Calculated properties

VOCl (vanadium(III) oxychloride) in Pmmn, no. 59
functional: r2SCAN+rVV10
largest local moment: 1.48 μ_B
saturation magnetic polarisation Js: 0.00 T
FM stabilisation energy against the most favourable competing order: -19.2 meV per magnetic atom
expt.: ordered moment = 1.3 μB (for V, 2 K, neutron powder diffraction)